At the HSE06+BSE level, rhombohedral BaSrLaTaO6 (#146) (remark: doubtful) shows a binding energy of the first direct exciton of 0.807 eV, an EX (lowest bright state) of 4.762 eV and a refractive index at λ = 589 nm from the Bethe–Salpeter equation of 2.161.
According to r2SCAN meta-GGA, monoclinic K3GeSe3 (#12) (-1.2% isotropic strain within the (010) plane) (remark: without LO-TO splitting) has a highest Γ-point phonon frequency of 300 cm^-1.
At the r2SCAN meta-GGA level, monoclinic FeAuO (#8) shows a shear modulus G of 17.2 GPa, a Young's modulus (Y) of 47.0 GPa, a Poisson's ratio ν of 0.37, a mass density of 10.5 g/cc, a bulk modulus under hydrostatic loading of 55.6 GPa and an elastic anisotropy (universal index) of 1.4.
According to r2SCAN meta-GGA, orthorhombic Sc6Pd5Cu (#71) has a Sc 3d partial density of states at the Fermi level per eV per Sc atom of 0.74, a Pd 4d partial density of states at the Fermi level per eV per Pd atom of 0.20 and a Cu 3d partial density of states at the Fermi level per eV per Cu atom of 0.13.
At the r2SCAN meta-GGA level, hexagonal CaPd6Si4 (#187) shows a C_abs/V of a small sphere in water (400–700 nm) of 18 μm²/μm³ and a C_abs/V of a small sphere in water (700–1350 nm) of 5.9 μm²/μm³.
At the r²SCAN+rVV10 level, hexagonal Ho6FeSb2 (#189) shows an E_f of -0.65 eV/atom.
At the r²SCAN with HSE06 band edges level, the hydrogen interstitial (H_i) in rhombohedral ordered Ga0.5Al0.5F3 (#148) shows an emission bandwidth at 300 K for hole capture by a center of charge -1 of 1.18 eV.
At the r2SCAN meta-GGA level, Pb4Eu3BiO14 (R-3m) shows a volume per atom of 14.4 Å^3/atom.
According to r2SCAN meta-GGA, Be2SnSiAs4 (I-4) has an elastic tensor component C11 of 128 GPa, an elastic tensor component C12 of 49.4 GPa, an elastic tensor component C13 of 48.1 GPa, an elastic tensor component C33 of 127 GPa, an elastic tensor component C44 of 64.7 GPa and an elastic tensor component C66 of 66.3 GPa.
At the r²SCAN+rVV10 level, the TiAl(101)–SrF2(111) interface shows an interface distance d_int of 2.01 Å.
According to r²SCAN+SOC, WMo2Se2S4 (P3m1) (remark: The undoped crystal's own electrons and holes change the coefficient by 10 μV/K or more up to 10¹⁹ per cm³ at 900 K, and the second set's often at heavier doping and lower temperature too. Those values hang on the gap, and on giving electrons and holes the same relaxation time. r2SCAN usually makes a gap too narrow. HSE06 gives these bands a gap of 1.08 eV) has an intrinsic Seebeck coefficient at 600 K of -177 μV/K and an intrinsic Seebeck coefficient at 900 K of -119 μV/K.
At the r2SCAN meta-GGA level, monoclinic Y6Zn2S (#14) shows an Y 4d partial density of states at the Fermi level per eV per Y atom of 0.62, a Zn 3d partial density of states at the Fermi level per eV per Zn atom of 0.008 and a S 3p partial density of states at the Fermi level per eV per S atom of 0.022.
According to WC, monoclinic Ba2Pb3SnS6 (#5) has an effective mass of electrons of 0.20 mₑ.
At the r²SCAN, with HSE06's ε∞ level, trigonal Ba3Sc2IrO9 (#164) shows a static k value of 27.4.
According to r2SCAN meta-GGA, Tl2Ag2HgF6 (C2/m) has a volume per atom of 17.5 Å^3/atom.
At the PET-OMAD-S (machine-learned potential) level, ullmannite-type IrBiS (remark: without LO-TO splitting) shows a highest Γ-point phonon frequency of 336 cm^-1. Experimentally, it has a highest zone-centre phonon of 328.8 cm⁻¹ (single crystal, 295 K, Raman).
At the r²SCAN-L level, CaCuSb (F-43m) shows a volume per atom of 23.0 Å^3/atom. In the lab, CaCuSb (P63/mmc) shows a volume of 23.29 Å³/atom (diffraction).
At the r²SCAN+rVV10 level, trigonal ordered MgTe0.5Se0.5 (#156) shows a B/G ratio of 3.00, a speed of longitudinal sound waves of 4.18 km/s, a transverse elastic wave velocity vt of 2.01 km/s, an average speed of sound of 2.26 km/s, a Debye characteristic temperature of 217 K and a minimum lattice thermal conductivity κ_min of 0.48 W/m-K.
According to r²SCAN+rVV10, monoclinic MgSnP (#12) has a reflectivity (450 nm) of 35 %, a reflectivity (550 nm) of 31 %, a reflectivity (633 nm) of 33 % and a reflectivity (650 nm) of 33 %.
At the r2SCAN meta-GGA level, CsRbLi4As2 (Pmm2) shows an E_f of -0.71 eV/atom.
According to r²SCAN with HSE06 band edges, the hydrogen interstitial (H_i) in dolomite-type BaTi(BO3)2 (at the defect's most favorable μ limit) (remark: The perfect crystal gains by a distortion that a defect or a carrier set off in another calculation, so it is probably unstable at 0 K, and these numbers are for the undistorted form) has a formation energy in the +1 charge state with the Fermi level at the valence band maximum of -1.78 eV, a formation energy in the 0 charge state with the Fermi level at the valence band maximum of 1.46 eV and a formation energy in the -1 charge state with the Fermi level at the valence band maximum of 4.92 eV.
According to r²SCAN+rVV10 with HSE06 band edges, zirconium substituting for scandium (ZrSc) in rhombohedral ScInSe2 (#160) (at the defect's most favorable μ limit) has a defect formation energy at mid-gap of 0.27 eV.
At the DFT (PBEsol) level, the (100) surface plane of orthorhombic ordered Cd0.6Hg0.4Se0.2Te0.8 (#44) (6.8 Å slab) shows an E_surf of 0.25 J m-2.
At the r²SCAN+rVV10 level, orthorhombic Ta3Sb5O15 (#30) shows a mass density of 7.00 g/cc, an E_compound − E_competing phases of 72 meV atom⁻¹ and an atomisation energy per atom of 5.73 eV/atom.
According to r²SCAN+rVV10, recoil-free γ-ray resonance absorption by gadolinium-155 in hexagonal GdPo (#187) has a Gd isomer shift relative to the SmPd3 source of 0.61 mm/s, a Gd quadrupole coupling constant of -1.22 mm/s, a principal EFG component Vzz at the Gd site of -2.77 ×10²¹ V/m² and an asymmetry parameter of the electric field gradient at Gd of 0.00.
At the RPBE level, the (01-18) surface plane of rhombohedral MnNi4Zn3 (#166) shows a RPBE adsorption energy of H of -0.52 eV.
According to r2SCAN meta-GGA, trigonal SrGa2Ge2 (#164) has a L* value of 74, an a* (CIELAB colour) of 4, a CIE 1976 b* coordinate of -8 and a CIELAB chroma C* of 9.
According to evGW0@r²SCAN, Ba2CPNBr2 (Cm) has a calculated Eg of 4.72 eV.
At the r²SCAN+SOC level, orthorhombic FrK3I4 (#65) shows a volume per atom of 49.2 Å^3/atom.
According to BEEF-vdW, orthorhombic Ag13In3 (#38) (uniaxial [100] strain of +2%, laterally clamped) has a calculated Eg of 0.00 eV.
According to r²SCAN+U, CsK2CeF6 (R3) has a net magnetization of 0.052 T.
At the Boltzmann equation in r²SCAN level, stannite CuZn2GaS4 shows a proportion of κL due to wave-like phonon tunnelling at 300 K (Boltzmann equation, r2SCAN) of 1.00 %, a ratio of largest to smallest principal lattice thermal conductivity at 300 K from the phonon Boltzmann equation at the r²SCAN level of 1.07, a minimum principal component of κph(300 K) from the BTE at the r²SCAN level of 15.75 W/m-K, a mean relative phonon linewidth at 300 K (BTE, r2SCAN) of 2.30 % and a r²SCAN-calculated mean κph at 300 K of 16.1 W/m-K.